Computed values

With HSE06 hybrid DFT, we obtain for ordered Cs0.5K0.5SbO2 (C2) a cell volume per atom of 23.7 Å³ per atom.
With rigid-ion Morse (force field), we obtain for CaIrO3-type MgSiO3 (+1.2% uniaxial deformation along [100]) a cell volume per atom of 8.7 Å³ per atom. When unstrained MgSiO3 (Pbca) is measured, the volume is 10.39 Å³/atom (diffraction).
Calculations on the rubidium lithium chromium iodide Rb2LiCrI6 (C2/m) with r²SCAN+U+rVV10 yield a cell volume per atom of 37.2 Å³ per atom.
With HSE06 hybrid DFT, we obtain for the ytterbium palladium boride YbPd3B (Pm-3m) a cell volume per atom of 15.8 Å³ per atom. Experiment gives it a volume of 13.66 Å³/atom (diffraction).